First-principles data

Compound & Space group & Case & Functional & Remark & Result & experiment \\
\hline
RbLuSe$_2$ & R$\bar{3}$m & - & r²SCAN with spin–orbit coupling & - & valence spin splitting 0.00 meV; valence spin splitting coefficient α 0.00 eV Å; conduction spin splitting 0.00 meV; conduction spin splitting coefficient α 0.00 eV Å & - \\
Mg3LiAg2 & P4/mmm & - & LDA & - & density of states within about 0.2 eV of the Fermi level 0.323 states/eV per atom & - \\
KUVCl6 & P-31c & - & r²SCAN+U+rVV10 & - & sizes of spin moments (with spin-orbit coupling, U) 2.60 μB; sizes of spin moments (with spin-orbit coupling, V) 2.51 μB; net spin moment (with spin-orbit coupling) 5.90 μB per formula unit & - \\
RbAuI$_3$ & C2/m & - & r²SCAN+rVV10 & - & bulk over shear modulus 2.84; longitudinal sound speed 2.01 km/s; transverse sound speed 0.98 km/s; mean sound speed 1.10 km/s; Debye temperature 96 K; minimum lattice thermal conductivity 0.19 W/(m K) & - \\
CaAg$_2$Se$_4$ & I4$_1$/a & under an applied pressure of 1 GPa & r²SCAN & - & volume 24.1 Å³ per atom & - \\
Rh$_5$Zn & Cmmm & - & r²SCAN & - & unscreened plasma energy of free electrons 4.86 eV; least unscreened plasma energy over polarisations 3.91 eV; lowest plasmon 22.20 eV; plasmonic quality −ε1/ε2 at 633 nm 0.80; sunlight absorbed by an opaque piece 22 %; daylight through a 10 nm film 12 % & - \\
TiSn$_4$O$_{10}$ & P$\bar{1}$ & (Sn_Ti + Ti_Sn) defect complex, charge: 0 & r²SCAN & - & energy to exchange two nearby atoms -0.14 eV & - \\
Ti$_3$SnH & Pm$\bar{3}$m & - & r²SCAN & - & colour CIELAB (L*) 78; colour CIELAB (b*) 5; colour CIELAB (C*) 6 & - \\
MgNi$_2$In$_2$ & P2$_1$/m & - & r²SCAN & - & computed band gap 0.00 eV & - \\
Ni$_2$IrSi & Fmmm & - & r²SCAN & - & absorption of a small sphere in water (400 to 700 nm) 12 μm²/μm³; absorption of a small sphere in water (700 to 1350 nm) 3.8 μm²/μm³ & - \\
Y$_3$MoO$_6$ & R$\bar{3}$ & - & r²SCAN+U & - & electrons per atom (filled shells, Y 4d) 1.2; band centre from the valence band top (filled shells, Y 4d) -3.85 eV; electrons per atom (filled shells, Mo 4d) 4.1; band centre from the valence band top (filled shells, Mo 4d) -2.60 eV; electrons per atom (filled shells, O 2p) 5.0; band centre from the valence band top (filled shells, O 2p) -3.36 eV & - \\
C10H18 & P21/c & at 1 GPa & SCC-DFTB+LJ (tight binding) & - & mean electron mass 1.86 electron masses & - \\
Hf$_3$NiAl$_2$C & Fd$\bar{3}$m & - & r²SCAN & - & field gradient Vzz (Hf) -25.9 ×10²¹ V/m²; field gradient's asymmetry (Hf) 0.29; quadrupole coupling size (Hf) 2108 MHz; highest NQR line (Hf) 448 MHz; field gradient Vzz (Ni) -0.78 ×10²¹ V/m²; field gradient's asymmetry (Ni) 0.00 & - \\
Cs2TeI4Cl2 & I4/mmm & - & r²SCAN+rVV10 & - & nearest neighbours (Te–Cl) 2.56 Å; nearest neighbours (Te–I) 2.95 Å; nearest neighbours (Cs–I) 3.97 Å & - \\
K$_7$SrY$_2$B$_{15}$O$_{30}$ & R32 & - & r²SCAN shifted to the HSE06 gap & - & refractive index at long wavelengths 1.54; electronic permittivity 2.36; refractive index at 589 nm 1.55; birefringence at long wavelengths 0.004; birefringence at 589 nm 0.004; Abbe number 71 & - \\
zinc metagermanate & C2/c & - & r²SCAN & - & electron mass (at 16° from the normal to the ab plane) 0.28 m_e; electron mass (at 16° from a) 0.31 m_e; electron mass (along b) 0.32 m_e & - \\
C$_5$H$_5$CoN$_2$S$_2$ & P2$_1$/c & - & r²SCAN+rVV10 & - & mean electron mass 5.50 electron masses & - \\
calcium metavanadate & C2/m & electron carriers & r²SCAN with spin–orbit coupling & - & highest power factor over relaxation time (300 K) 37 ×10¹⁰ W/(m K² s); highest power factor over relaxation time (600 K) 41 ×10¹⁰ W/(m K² s); highest power factor over relaxation time (900 K) 37 ×10¹⁰ W/(m K² s) & - \\
Ca3HfSi2O9 & P21/c & - & r²SCAN & - & shear modulus 59.5 GPa; Young's modulus 152 GPa; Poisson ratio 0.28; density 4.26 g/cm³; hydrostatic bulk modulus 115 GPa; universal anisotropy index 0.18 & - \\
CrNi6Rh & Fmmm & - & r²SCAN & - & elastic constant (C44) 141 GPa; elastic constant (C55) 62.7 GPa; elastic constant (C66) 143 GPa & - \\
ZnNi4O8 & R-3m & - & GW (G0W0 from HSE06) & - & computed band gap 1.64 eV & - \\
C13H9ClF5N & Pc & - & r²SCAN+rVV10 shifted to the HSE06 gap & - & refractive index at 589 nm (along b) 1.63; refractive index at 589 nm (at 21° from c) 1.66; refractive index at 589 nm (at 33° from a) 1.81 & - \\
AgGaTeSe & I2$_1$2$_1$2$_1$ & - & HSE06 & - & computed least direct gap 1.28 eV & - \\
rhombohedral KNbO3 & R3m & - & r²SCAN & - & field gradient Vzz (K) 0.04 ×10²¹ V/m²; field gradient's asymmetry (K) 0.00; quadrupole coupling size (K) 0.058 MHz; highest NQR line (K) 0.029 MHz; field gradient Vzz (Nb) 2.08 ×10²¹ V/m²; field gradient's asymmetry (Nb) 0.00 & KNbO3 (Amm2): field gradient asymmetry 0.8 (for Nb) \\
LuSI & Pmmn & - & r²SCAN+rVV10 & - & quadrupole coupling size (S) 1.10 MHz; highest NQR line (S) 0.594 MHz; field gradient Vzz (I) -13.6 ×10²¹ V/m²; field gradient's asymmetry (I) 0.08; quadrupole coupling size (I) 226 MHz; highest NQR line (I) 67.7 MHz & - \\
VNiRuRh & Pmmm & - & r²SCAN & - & states at the Fermi level 0.65 per eV per atom & - \\
SrPtAl$_3$ & I4mm & - & PBEsol & without LO-TO splitting & top optical phonon 316 cm⁻¹ & - \\
manganese disulfide & Fd$\bar{3}$m & - & HSE06 & - & computed band gap 0.18 eV & MnS2 (Pa-3): band gap 2.0 eV (approximate value quoted from Zhou et al.) \\
TlRu(SO$_4$)$_2$ & R$\bar{3}$ & - & r²SCAN & - & mean Bader basin volume (Tl) 30.4 Å³; mean Bader basin volume (Ru) 11.9 Å³; mean Bader basin volume (S) 3.6 Å³; mean Bader basin volume (O) 14.4 Å³ & - \\
K3PuNb2O9 & P-3m1 & - & r²SCAN & - & energy above hull 29 meV/atom; cohesive energy 5.71 eV/atom; density 5.62 g/cm³; formation energy with spin-orbit coupling -2.784 eV/atom & - \\
YZn$_3$(100) surface & Pnma & Zn termination above Zn & r²SCAN & - & work function 4.01 eV & - \\
Ba$_2$GaBiSb & Pmmn & - & r²SCAN+rVV10 & - & volume 37.8 Å³ per atom & - \\